First-principles data

Task: estimate the r2SCAN+rVV10 result for AlClS (C2/m).
Answer: field gradient Vzz (Al) -1.76 ×10²¹ V/m², field gradient's asymmetry (Al) 0.83, quadrupole coupling size (Al) 6.25 MHz, highest NQR line (Al) 1.70 MHz, field gradient Vzz (S) -3.46 ×10²¹ V/m² and field gradient's asymmetry (S) 0.91

Task: estimate the r2SCAN+rVV10 result for AlCsH8N4 (P4/n).
Answer: field gradient Vzz (Cs) 6.00 ×10²¹ V/m², field gradient's asymmetry (Cs) 0.00, quadrupole coupling size (Cs) 0.497 MHz, highest NQR line (Cs) 0.107 MHz, field gradient Vzz (Al) -0.89 ×10²¹ V/m² and field gradient's asymmetry (Al) 0.00

Q: What does r²SCAN give for the cesium mercury cadmium fluoride Cs3HgCd2F9 (P-3m1)?
A: The field gradient Vzz (Cd) is 0.174 ×10²¹ V/m² and the field gradient's asymmetry (Cd) is 0.00.

Task: estimate the r2SCAN+rVV10 result for the barium yttrium silver selenide Ba2YAg5Se6 (C2/m).
Answer: field gradient Vzz (Ba) 2.67 ×10²¹ V/m², field gradient's asymmetry (Ba) 0.40, quadrupole coupling size (Ba) 15.2 MHz, highest NQR line (Ba) 7.81 MHz, field gradient Vzz (Y) 2.37 ×10²¹ V/m² and field gradient's asymmetry (Y) 0.38

Task: estimate the r²SCAN result for intermetallic Mg2AgAu4Sn (R-3m).
Answer: field gradient Vzz (Mg) 0.36 ×10²¹ V/m², field gradient's asymmetry (Mg) 0.00, quadrupole coupling size (Mg) 1.72 MHz, highest NQR line (Mg) 0.515 MHz, field gradient Vzz (Ag) -1.06 ×10²¹ V/m² and field gradient's asymmetry (Ag) 0.00

Task: estimate the r²SCAN result for C2CuN7Sr6 (P2_1/c).
Answer: field gradient Vzz (Cu) -12.4 ×10²¹ V/m², field gradient's asymmetry (Cu) 0.05, quadrupole coupling size (Cu) 66.2 MHz, highest NQR line (Cu) 33.1 MHz, field gradient Vzz (C) -3.80 ×10²¹ V/m² and field gradient's asymmetry (C) 0.05

Q: What does r²SCAN give for intermetallic LaZn3 (Pmmn)?
A: The field gradient Vzz (La) is -2.38 ×10²¹ V/m², the field gradient's asymmetry (La) is 0.56, the quadrupole coupling size (La) is 11.8 MHz and the highest NQR line (La) is 2.45 MHz.

Q: What does r²SCAN give for As2C3Ti5 (R-3m)?
A: The field gradient Vzz (As) is -12.2 ×10²¹ V/m², the field gradient's asymmetry (As) is 0.00, the quadrupole coupling size (As) is 91.9 MHz and the highest NQR line (As) is 46.0 MHz.

Q: What does r²SCAN give for YPdSn (P-62m)?
A: The field gradient Vzz (Y) is -2.14 ×10²¹ V/m², the field gradient's asymmetry (Y) is 0.91, the field gradient Vzz (Sn) is 9.48 ×10²¹ V/m² and the field gradient's asymmetry (Sn) is 0.51.

Q: What does r2SCAN+rVV10 give for the thallium silver copper selenide Tl2AgCuSe4 (I-4)?
A: The field gradient Vzz (Se) is -18.5 ×10²¹ V/m² and the field gradient's asymmetry (Se) is 0.61.

Task: estimate the r²SCAN result for the calcium iridium arsenide CaIr2As2 (P4/nmm).
Answer: field gradient Vzz (Ca) 0.49 ×10²¹ V/m², field gradient's asymmetry (Ca) 0.00, quadrupole coupling size (Ca) 0.484 MHz and highest NQR line (Ca) 0.104 MHz

Q: What does r2SCAN+rVV10 give for C17H15BrN2O2 (P-1)?
A: The field gradient Vzz (Br) is 74.5 ×10²¹ V/m², the field gradient's asymmetry (Br) is 0.12, the quadrupole coupling size (Br) is 556 MHz and the highest NQR line (Br) is 279 MHz.

Task: estimate the r2SCAN+U result for BaFeO8Se2 (P-1).
Answer: field gradient Vzz (Ba) 5.30 ×10²¹ V/m², field gradient's asymmetry (Ba) 0.15, quadrupole coupling size (Ba) 30.2 MHz, highest NQR line (Ba) 15.2 MHz, field gradient Vzz (Fe) 20.5 ×10²¹ V/m² and field gradient's asymmetry (Fe) 0.00

Task: estimate the r²SCAN result for intermetallic ScNbRh2 (P4/mmm).
Answer: field gradient Vzz (Sc) -1.22 ×10²¹ V/m², field gradient's asymmetry (Sc) 0.00, quadrupole coupling size (Sc) 6.50 MHz, highest NQR line (Sc) 1.39 MHz, field gradient Vzz (Nb) -1.05 ×10²¹ V/m² and field gradient's asymmetry (Nb) 0.00

Task: estimate the r²SCAN result for intermetallic BaCaLa2Co (P4/mmm).
Answer: field gradient Vzz (Co) -6.97 ×10²¹ V/m², field gradient's asymmetry (Co) 0.00, quadrupole coupling size (Co) 70.8 MHz and highest NQR line (Co) 15.2 MHz

Task: estimate the r²SCAN result for intermetallic CaMgZn (P2_1/c).
Answer: field gradient Vzz (Ca) -1.45 ×10²¹ V/m², field gradient's asymmetry (Ca) 0.77, quadrupole coupling size (Ca) 1.43 MHz, highest NQR line (Ca) 0.287 MHz, field gradient Vzz (Mg) -1.06 ×10²¹ V/m² and field gradient's asymmetry (Mg) 0.93

Q: What does r²SCAN give for the indium chromium sulfide In2CrS4 (Imma)?
A: The field gradient Vzz (Cr) is -3.96 ×10²¹ V/m², the field gradient's asymmetry (Cr) is 0.04, the quadrupole coupling size (Cr) is 14.4 MHz and the highest NQR line (Cr) is 7.18 MHz.

Q: What does r2SCAN+U give for the sodium copper scandium fluoride Na2CuScF7 (Pnma)?
A: The field gradient Vzz (Cu) is 24.2 ×10²¹ V/m², the field gradient's asymmetry (Cu) is 0.79, the quadrupole coupling size (Cu) is 129 MHz, the highest NQR line (Cu) is 70.6 MHz, the field gradient Vzz (Sc) is 3.17 ×10²¹ V/m² and the field gradient's asymmetry (Sc) is 0.62.

Q: What does r²SCAN give for CaGeO8P2 (C2/c)?
A: The field gradient Vzz (Ca) is -2.47 ×10²¹ V/m², the field gradient's asymmetry (Ca) is 0.60, the quadrupole coupling size (Ca) is 2.44 MHz, the highest NQR line (Ca) is 0.503 MHz, the field gradient Vzz (Ge) is -5.42 ×10²¹ V/m² and the field gradient's asymmetry (Ge) is 0.56.

Q: What does r²SCAN give for intermetallic Ti3In (Pm-3m)?
A: The field gradient Vzz (Ti) is -1.39 ×10²¹ V/m², the field gradient's asymmetry (Ti) is 0.00, the quadrupole coupling size (Ti) is 8.31 MHz, the highest NQR line (Ti) is 1.78 MHz and the field gradient Vzz (In) is 0.00 ×10²¹ V/m².

Q: What does r2SCAN+rVV10 give for MgSnN (C2/m)?
A: The field gradient Vzz (N) is 3.11 ×10²¹ V/m², the field gradient's asymmetry (N) is 0.00, the quadrupole coupling size (N) is 1.54 MHz and the highest NQR line (N) is 1.15 MHz.

Task: estimate the r²SCAN result for AsCCuLi2O7 (P2_1/m).
Answer: field gradient Vzz (Li) -0.161 ×10²¹ V/m², field gradient's asymmetry (Li) 0.80, quadrupole coupling size (Li) 0.156 MHz, highest NQR line (Li) 0.086 MHz, field gradient Vzz (Cu) -19.2 ×10²¹ V/m² and field gradient's asymmetry (Cu) 0.35

Task: estimate the r2SCAN+U result for the rubidium uranium plutonium oxide RbUPuO6 (C2/m).
Answer: field gradient Vzz (Rb) 1.01 ×10²¹ V/m², field gradient's asymmetry (Rb) 0.71, quadrupole coupling size (Rb) 3.26 MHz and highest NQR line (Rb) 1.76 MHz

Task: estimate the r²SCAN result for intermetallic Sr6Pd3Zn (P2_1/m).
Answer: field gradient Vzz (Zn) -4.06 ×10²¹ V/m², field gradient's asymmetry (Zn) 0.08, quadrupole coupling size (Zn) 12.0 MHz and highest NQR line (Zn) 3.59 MHz

Task: estimate the r2SCAN+rVV10 result for the rubidium iron chromium telluride RbFeCrTe3 (P2_1/m).
Answer: field gradient Vzz (Cr) 0.78 ×10²¹ V/m², field gradient's asymmetry (Cr) 0.52, quadrupole coupling size (Cr) 2.83 MHz and highest NQR line (Cr) 1.48 MHz

Q: What does r²SCAN give for Pt2ZnGa (P4/mmm)?
A: The field gradient Vzz (Zn) is -3.53 ×10²¹ V/m², the field gradient's asymmetry (Zn) is 0.00, the quadrupole coupling size (Zn) is 10.4 MHz, the highest NQR line (Zn) is 3.12 MHz, the field gradient Vzz (Ga) is -2.75 ×10²¹ V/m² and the field gradient's asymmetry (Ga) is 0.00.

Task: estimate the r2SCAN+rVV10 result for the francium cerium telluride FrCeTe2 (R-3m).
Answer: field gradient Vzz (Fr) -23.8 ×10²¹ V/m², field gradient's asymmetry (Fr) 0.00, field gradient Vzz (Te) 0.52 ×10²¹ V/m² and field gradient's asymmetry (Te) 0.06

Q: What does r²SCAN give for B2CErNi2 (I4/mmm)?
A: The field gradient Vzz (Ni) is 2.44 ×10²¹ V/m², the field gradient's asymmetry (Ni) is 0.00, the quadrupole coupling size (Ni) is 9.55 MHz, the highest NQR line (Ni) is 4.78 MHz, the field gradient Vzz (B) is -1.30 ×10²¹ V/m² and the field gradient's asymmetry (B) is 0.00.

Q: What does r²SCAN give for skutterudite BaFe4Sb12?
A: The field gradient Vzz (Ba) is 0.00 ×10²¹ V/m², the field gradient Vzz (Fe) is 3.73 ×10²¹ V/m², the field gradient's asymmetry (Fe) is 0.00, the field gradient Vzz (Sb) is -17.4 ×10²¹ V/m², the field gradient's asymmetry (Sb) is 0.39 and the quadrupole coupling size (Sb) is 228 MHz.

Q: What does r²SCAN give for Hf3ZrNb8 (R3m)?
A: The field gradient Vzz (Zr) is -0.57 ×10²¹ V/m², the field gradient's asymmetry (Zr) is 0.00, the quadrupole coupling size (Zr) is 2.44 MHz and the highest NQR line (Zr) is 0.732 MHz.

Q: What does r²SCAN give for MgO4S (I-4)?
A: The field gradient Vzz (Mg) is 0.26 ×10²¹ V/m², the field gradient's asymmetry (Mg) is 0.00, the quadrupole coupling size (Mg) is 1.26 MHz, the highest NQR line (Mg) is 0.378 MHz, the field gradient Vzz (S) is -0.28 ×10²¹ V/m² and the field gradient's asymmetry (S) is 0.00.
Measurements on MgO4S (Cmcm) find a field gradient asymmetry of 0.91 (for S, by solid-state NMR).

Q: What does r²SCAN give for intermetallic Y4ScRh5 (P4/mmm)?
A: The field gradient Vzz (Sc) is 0.47 ×10²¹ V/m², the field gradient's asymmetry (Sc) is 0.00, the quadrupole coupling size (Sc) is 2.49 MHz and the highest NQR line (Sc) is 0.534 MHz.